Crystal	Space group	Case	Theory	Remark	Result	expt.
PuSrO4	C2/m	-	r²SCAN+U	-	per-atom electron population of the occupied Pu(6d) states 1.5; centre of gravity of the occupied Pu 6d states with respect to the top of the valence band -4.05 eV; per-atom electron population of the occupied Pu(5f) states 4.7; centre of gravity of the occupied Pu 5f states with respect to the top of the valence band -2.32 eV; per-atom electron population of the occupied O(2p) states 4.7; centre of gravity of the occupied O 2p states with respect to the top of the valence band -2.92 eV	-
BeIr5Mg2B2	P4/mbm	-	r2SCAN meta-GGA	-	density of states at the Fermi energy including spin-orbit interaction 0.39 per eV per atom; E_coh (SOC) 5.69 eV atom⁻¹	-
CrK2CsO4	I-42m	-	r²SCAN+U	-	site-averaged Cr spin moment (incl. induced contributions) 1 μB	-
(100)-oriented CdMgS2 surface	P-4m2	d_slab = 6.1 Å	r²SCAN+D4	-	calculated direct gap E_g,dir 2.652 eV	-
C2N2O6S2	C2/c	at 6 GPa	HISS	-	calculated band gap E_g 5.96 eV	-
AlPbCa2F9	P-1	-	r²SCAN+rVV10	-	cell volume per atom 12.9 Å3/atom	volume 13.34 Å³/atom (diffraction)
RbCu2(CN)3·H2O	P2_1/c	-	r²SCAN+rVV10	-	convex hull distance ΔE_hull 213 meV atom⁻¹; cohesive energy of the solid 4.78 eV atom⁻¹; density 2.92 g/cm^3	-
lithium trihydrogen selenite	Pc	-	r2SCAN meta-GGA	-	splitting of the top two valence bands 0.17 eV	-
Co2CuCsCl8	R-3	-	r²SCAN+U+rVV10 shifted to the HSE06 gap	-	long-wavelength refractive index 2.46; electronic dielectric constant 6.04; refractive index at 589 nm 1.61; optical birefringence (λ → ∞) 0.069; birefringence Δn at 589 nm 0.429; threshold energy for direct absorption of 1 per micrometer 1.10 eV	-
GaPd2Mg8	Cm	-	r2SCAN meta-GGA	-	density 3.74 g/cm^3	-
YZr2Zn	P4mm	-	r2SCAN meta-GGA	-	average QTAIM charge of Y 1.16 e; average QTAIM charge of Zr 0.17 e; average QTAIM charge of Zn -1.34 e	-
ammonium hexachloropalladate	Fm-3m	-	HSE06 hybrid DFT	-	calculated smallest valence-to-conduction band separation at the same k-point 2.15 eV; calculated band gap with SOC 2.11 eV	-
SrPdCu2	R-3m	-	r2SCAN meta-GGA	-	cell volume per atom 20.6 Å3/atom	-
1L MoS2 in contact with W(111)	-	-	r²SCAN+rVV10	the sheet didn't stay whole	W_ad (unrelaxed) 2.511 J/m^2; interlayer distance 1.777 angstrom; work function Φ of the contact 4.232 eV; change in vacuum level upon adsorption of the 2D material 0.640 eV	-
Cu4ScCa	F-43m	-	r2SCAN meta-GGA	-	average Bader volume of Ca 12.6 Å3; average Bader volume of Sc 12.7 Å3; average Bader volume of Cu 17.4 Å3	-
Li6Fe5O12	C2	-	r²SCAN+U	-	electron effective mass 3.60 m0	-
CsCl-type indium monotelluride	-	-	r²SCAN+rVV10	-	average Bader volume of In 22.8 Å3; average Bader volume of Te 33.4 Å3	-
(010)-oriented Cu2Rb3Cl7 surface	Ccce	Cl-terminated, with Rb beneath, from the bulk band edges	HSE06 hybrid DFT	-	surface ionization potential (IP) 6.03 eV	-
La2Pt3AuSi4	P-4m2	-	r2SCAN meta-GGA	-	density of states at the Fermi energy including spin-orbit interaction 0.42 per eV per atom	-
CsAgPb2F8	P2/m	-	HSE06 hybrid DFT	-	calculated band gap E_g 0.00 eV	-
BaTiSi3O9	P-6c2	-	DFT-LDA	-	K_0 125 GPa	bulk modulus 117.9 GPa (benitoite, low-pressure hexagonal, single crystal, single-crystal X-ray diffraction compression)
IrTlBr6	C2/m	-	r²SCAN+rVV10	-	average Bader volume of Tl 22.4 Å3; average Bader volume of Ir 16.1 Å3; average Bader volume of Br 34.6 Å3	-
MnUF6·3H2O	C2/c	-	r²SCAN+U	-	cell volume per atom 10.2 Å3/atom	volume 10.23 Å³/atom (294 K, diffraction)
mercury(II) tellurite	P-1	-	HSE06 hybrid DFT	-	calculated smallest valence-to-conduction band separation at the same k-point 3.82 eV; calculated band gap with SOC 3.54 eV	-